Mo₂Nd₂O₇ (I4₁/a) by r2SCAN+U -> root-mean-square displacement of Nd along one axis at 298 K 0.082 angstrom, root-mean-square displacement of Mo along one axis at 298 K 0.055 angstrom, root-mean-square displacement of O along one axis at 298 K 0.077 angstrom
CdZnSi2As4 (I-4), +2% biaxial strain in the (100) plane, other dimensions held by PBEsol -> strain energy per atom 8.455 meV atom⁻¹, average in-plane stress (σ_xx + σ_yy)/2 (tensile > 0) 2.886 GPa
Hf2Zr2O (P4/mmm) by r2SCAN -> unscreened free-carrier plasma energy ħω_p 4.57 eV, smallest principal Drude plasma energy ħω_p 4.50 eV, energy of the lowest-lying plasmon 15.11 eV, absorptance averaged over the solar spectrum in the opaque limit 41 %, daylight transmittance of a 10 nm film 17 %, energy width ΔE of the hyperbolic window 0.00 eV
GeSc₆Se₅ (C2/m) by r2SCAN -> ε_2^inter(0.5 eV) 38, ε_2^inter(0.75 eV) 9.0, ε_2^inter(1 eV) 3.9, ε_2^inter(1.25 eV) 2.6, ε_2^inter(1.5 eV) 2.4, ε_2^inter(2 eV) 3.7
Bi₂O₂Sr₂Te₃ (C2/m), conduction electrons by HSE06 with spin–orbit coupling -> thermopower at 900 K for a doping level of 1e+19 cm⁻³ -514 μV/K, thermopower at 900 K for a doping level of 1e+20 cm⁻³ -330 μV/K, thermopower at 900 K for a doping level of 1e+21 cm⁻³ -143 μV/K
InO₄Sb (Cmmm), at 600 kelvin by r2SCAN -> 50% thermal conductivity accumulation frequency at 100 nm grain size 121 cm^-1, 90% thermal conductivity accumulation frequency at 100 nm grain size 284 cm^-1
Co2SiO4 (Pnma) by r2SCAN+U -> K/G 2.39, longitudinal sound velocity 7.01 km s⁻¹, speed of sound (transverse waves) 3.63 km s⁻¹, average speed of sound 4.07 km s⁻¹, Debye temperature T_D 551 K, minimum lattice thermal conductivity κ_min 1.6 W m⁻¹ K⁻¹ [experiment: longitudinal speed of sound = 7 km/s (300 K, isotropic average from elastic moduli), transverse speed of sound = 3.63 km/s (olivine, 298 K, Hill average from measured single-crystal elastic constants, resonance), mean speed of sound = 4.039 km/s (measured elastic constants), Debye temperature = 551 K (300 K, from elastic constants, derived from measured elastic moduli at T)]
CeEuNi₂Sn₄ (Amm2) by r2SCAN -> plasma energy ħω_p 3.01 eV, RMS Fermi velocity 3.67 ×10⁵ m/s, ρ_0λ product 21.7 ×10⁻¹⁶ Ω m², lowest plasma frequency ω_p 2.50 eV, ħω_p (max) 3.37 eV, ρ × λ (best axis) 17.4 ×10⁻¹⁶ Ω m²
amorphous niobium tantalum oxide (Ta/(Nb+Ta) = 0.28) by r2SCAN+rVV10 (remark: a learned potential made the glass; the cells have voids) -> longitudinal elastic wave speed 4.06 km s⁻¹, shear wave velocity 2.32 km s⁻¹
AgIn₆Y (Cmmm) by r2SCAN -> Ag–In nearest-neighbor distance 2.85 angstrom, closest In–In contact distance 3.00 angstrom, Y–In nearest-neighbor distance 3.29 angstrom
MnNi₈Sc₃ (R3m) by PBEsol+DMFT at 600 K with a fixed double counting -> magnetic-ion character at the poorer band edge in DMFT, set to 0 if gapless or if a wide band determines the gap 0.00 %
BiPtSe (P2₁3) by r2SCAN (remark: metallic, and in good metals electrons carry most of the heat) -> electronic part of the thermal conductivity at 300 K derived from the electrical resistivity via the W–F law 16 W m⁻¹ K⁻¹, K/G 2.83, longitudinal sound velocity 3.56 km s⁻¹, speed of sound (transverse waves) 1.75 km s⁻¹, average speed of sound 1.96 km s⁻¹, Debye temperature T_D 205 K, minimum lattice thermal conductivity κ_min 0.49 W m⁻¹ K⁻¹
Fe₂Pd₅ (C2/c) by r2SCAN -> calculated bandgap energy 0.00 eV
Cu₂Te₄W (I4̄2m) by HSE06 with spin–orbit coupling -> intrinsic S at T = 600 K (DOS scattering model) 651 μV/K, intrinsic S at T = 900 K (DOS scattering model) 490 μV/K
SnTiV₂ (Ama2) by r2SCAN -> max. atomic-sphere spin moment m_s 1.65 μB, stabilization energy of the best altermagnetic state over the best competing magnetic state -35 meV per magnetic atom
BrCuH₆N₂ (C2/c), (110) facet, terminated by 2 H, with Br beneath by r2SCAN+rVV10 -> surface energy per unit area 0.24 J/m²
fcc Ni, Ni-vacancy-assisted migration of Ni-site Ge by r2SCAN -> energy barrier for three-dimensional migration 1.26 eV, highest solute-jump saddle-point energy E_sp 0.74 eV, Q (diffusion) 2.53 eV, vacancy formation energy 1.52 eV, vacancy–solute binding energy (positive values indicate attraction) 0.24 eV [experiment: Ni (phase not stated): activation energy of diffusion = 264 kJ/mol, or 2.736 eV (single crystal, for Ge, 939 to 1675 K)]
amorphous Si88Zr12 oxide by r2SCAN+rVV10 (remark: a learned potential made the glass) -> dielectric constant (electronic part) 2.27, static dielectric constant 4.59
Ga₃Y₄Zn (Pmm2), neutral V_Ga (site 1 of 3), pure-element reservoirs, 32-atom supercell by PBEsol -> defect formation enthalpy ΔH_f 2.26 eV
La₂N₆Re₂Th (I4/mmm) by r2SCAN -> ρλ product along the least favorable axis 275 ×10⁻¹⁶ Ω m²
cubic boron phosphide (110)/cubic YNiBi(110) by r2SCAN+rVV10 -> W_sep 2.06 J/m², smallest cross-interface atomic separation 2.15 angstrom, interface dipole potential step ΔV 1.72 eV
Be₂S₃Te₂Zn₃ (R3m) by PET-MAD-S 1.6 (machine-learned potential) -> K_0 64 GPa
AsCaCd₂Sb (P3m1) by optPBE-vdW (remark: without LO-TO splitting) -> highest phonon wavenumber at q = 0 (without LO–TO splitting) 164 cm^-1
Sc2S3 (Pnma) by r2SCAN -> vib. free energy (50 K) 41 meV atom⁻¹, vib. free energy (100 K) 38 meV atom⁻¹, vib. free energy (200 K) 25 meV atom⁻¹, vib. free energy (298 K) 1 meV atom⁻¹, vib. free energy (600 K) -112 meV atom⁻¹, vib. free energy (1000 K) -321 meV atom⁻¹